InAgSe$_2$ [P4$_2$/m], +1% uniaxial strain along [100]; HSE06; V/N 38.7 Å³ per atom [experiment: unstrained InAgSe2 (I-42d): volume = 27.27 Å³/atom (diffraction)]
CuGe$_2$Sb$_2$ [Pm]; r2SCAN+rVV10; V/N 23.6 Å³ per atom
CdPt5P [P4/mmm]; PBEsol; V/N 15.4 Å³ per atom
InZn$_3$ [P6$_3$/mmc]; r2SCAN+SOC; V/N 17.7 Å³ per atom
Ge$_3$Si$_2$O$_{25}$P$_6$ [P-31c]; r2SCAN; V/N 12.6 Å³ per atom [experiment: volume = 12.69 Å³/atom (diffraction)]
IrGd$_6$Cl$_{11}$ [C2/m]; r2SCAN+rVV10; V/N 24.7 Å³ per atom
Tl$_2$SrAs$_2$ [R-3m]; LDA; V/N 28.8 Å³ per atom
diopside (MgCaSi$_2$O$_6$) [C2/c]; r2SCAN; V/N 10.9 Å³ per atom [experiment: volume = 10.97 Å³/atom (diffraction)]
chalcopyrite CuInS2 [I-42d]; HSE06; V/N 21.6 Å³ per atom [experiment: volume = 21.04 Å³/atom (diffraction)]
AgCo$_7$ [Fm-3m]; PBEsol; V/N 11.2 Å³ per atom
Ga$_5$NiSr$_2$Si [Ama2]; r2SCAN; V/N 20.7 Å³ per atom
AuAg$_3$Sr$_2$ [Fmmm]; r2SCAN; V/N 26.2 Å³ per atom
In3GaAl2Sb6 [Cm], Cm order with 50% unlike pairs; r2SCAN; V/N 32.1 Å³ per atom
Ca$_2$ZnNBi [P2$_1$/m]; r2SCAN; V/N 22.6 Å³ per atom
NbSi$_4$C$_5$ [P3m1]; PBEsol; V/N 11.1 Å³ per atom
Al$_6$Cu$_3$Sr$_2$ [P-62m]; PBEsol; V/N 19.5 Å³ per atom
Ni$_6$CrSb [P4/mmm], +1.6% uniaxial strain along [110]; MACE-MPA-0 (machine-learned potential); V/N 12.2 Å³ per atom
Cu$_3$Pd$_3$Mg$_2$ [Pmmm]; r2SCAN; V/N 13.9 Å³ per atom
ZnCoSc [Imma]; r2SCAN; V/N 14.6 Å³ per atom
Ni3CuSn3 [Cm]; MACE-MPA-0 (machine-learned potential); V/N 16.8 Å³ per atom
LiP3 [P3112]; r2SCAN+rVV10; V/N 19.7 Å³ per atom
β-ZnP$_2$; r2SCAN; V/N 19.6 Å³ per atom [experiment: ZnP2 (P43212): volume = 19.82 Å³/atom (diffraction)]
NiBaPF [P4/nmm]; r2SCAN; V/N 18.7 Å³ per atom
InRh$_2$Fe [P4/mmm], -3% uniaxial strain along [100]; N12; V/N 14.7 Å³ per atom
RuW$_5$Ta$_6$ [Immm]; MACE-MPA-0 (machine-learned potential); V/N 16.9 Å³ per atom
BaBiVO5 [P-1]; r2SCAN; V/N 17.3 Å³ per atom
GeSi2C2Sn [I-4m2]; HSE06; V/N 15.4 Å³ per atom
hafnium magnesium titanium phosphide (HfMgTi2P2) [#107]; PBEsol; V/N 15.9 Å³ per atom
Pd$_7$Ge$_2$Te [I4/mmm]; r2SCAN; V/N 16.5 Å³ per atom
PtNi$_3$ [Pmmm]; r2SCAN; V/N 11.9 Å³ per atom
Y$_3$O [R-3c]; PBEsol; V/N 22.3 Å³ per atom
CsRbF4 [P4/mmm]; PBEsol; V/N 19.5 Å³ per atom